DFT results

At the optB88-vdW level, half-Heusler IrSbTi shows a calculated band gap of 0.86 eV. In the lab, it shows an optical gap of 2.4 eV (diffuse reflectance). At the PBEsol level, ordered Hf$_{1.5}$Ti$_{0.5}$Te [C2/m] shows a calculated band gap of 0.00 eV. At the HSE06 level, Cs$_{2}$HgO$_{2}$ [I4/mmm] shows a calculated band gap of 3.51 eV. According to HSE06, S$_{5}$SeSn$_{2}$Zr [P3m1] has a calculated band gap of 1.18 eV. At the DD-r2SCANH with spin-orbit coupling level, Cr3Mn2ZnSi9 [C2] shows a calculated band gap of 0.55 eV. At the PBE0@PBE level, rock-salt SrSe [Fm-3m] (-0.8% uniaxial strain along [110]) shows a calculated band gap of 3.73 eV. As measured, unstrained SrSe (Fm-3m) has a band gap of 3.81 eV (single crystal, optical spectra). At the DD-r2SCANH with spin-orbit coupling level, Ba$_{2}$Cs$_{2}$SnTe [P2$_{1}$/m] shows a calculated band gap of 1.03 eV. According to HSE06, Cs2PoSeS [Cc] has a calculated band gap of 1.47 eV. At the r2SCAN level, TlBa2CuO4 [P4/mmm] shows a calculated band gap of 0.00 eV. According to r2SCAN, Mg$_{3}$Pd$_{2}$Y$_{12}$ [I4/mmm] has a calculated band gap of 0.00 eV. At the PBE+D2 level, antifluorite Li$_{2}$S (external pressure of 6 GPa) shows a calculated band gap of 3.29 eV. According to GW (G0W0@PBEsol), O$_{4}$TaY [I$\bar{4}$m2] has a calculated band gap of 4.18 eV. Experiment gives O4TaY (phase not stated) an optical gap of 5.0 eV (luminescence excitation spectrum).